DFT results

When rock-salt ZrN (#225) (-0.8% biaxial strain parallel to (110)) is calculated with OFR2, the cell volume per atom is 11.8 A^3/atom. Measurements on unstrained ZrN (Fm-3m) find a volume of 11.99 Å³/atom (diffraction). We ran PET-OMat-S (machine-learned potential) on LiMoOsAl (#216) (-2.4% biaxial strain parallel to (001)) and found that its min. optical phonon freq. at Γ (imag. as negative) is 186.1 cm^-1. We ran r2SCAN with HSE06 band edges on Si on Ga's site in Cu2Ga2TeS3 (C2) (in the growth that favours it most) (remark: further charges may be stable) and found that its energy of defect formation with the Fermi level at the gap centre is 0.69 eV. When amorphous SiO2-TiO2-P2O5-ZrO2 (19.4 mol% TiO2, 7.5 mol% P2O5 and 7.5 mol% ZrO2, balance SiO2) is calculated with r2SCAN+rVV10 (remark: a learned potential made the glass), the gravimetric density is 2.644 g cm⁻³, the E is 62.529 GPa, the average cation coordination number is 4.289, the mean bond length is 1.701 Å and the formation energy is -2.960 eV/atom. When Ta3Pt5 (#65) is calculated with DFT (PBEsol), the E_f is -0.61 eV/atom. We ran r2SCAN meta-GGA on Mn2WGe (#139) and found that its bare conduction-electron plasma energy Ep is 3.32 eV, its lowest principal unscreened plasma frequency is 3.23 eV, its lowest bulk plasmon energy is 20.56 eV, its fraction of incident sunlight absorbed by an opaque specimen is 40 %, its visible light transmission (VLT) through a 10 nm film is 18 % and its hyperbolic spectral bandwidth Δ(ħω) is 0.00 eV. We ran HSE06 hybrid DFT on Sc6WO12 (#148) and found that its theoretical band gap Eg is 4.79 eV. We ran r2SCAN meta-GGA on Au3Zn2Al (#65) and found that its Au-5d N(EF) per eV per Au atom is 0.050, its Zn-3d N(EF) per eV per Zn atom is 0.004 and its Al-3p N(EF) per eV per Al atom is 0.23.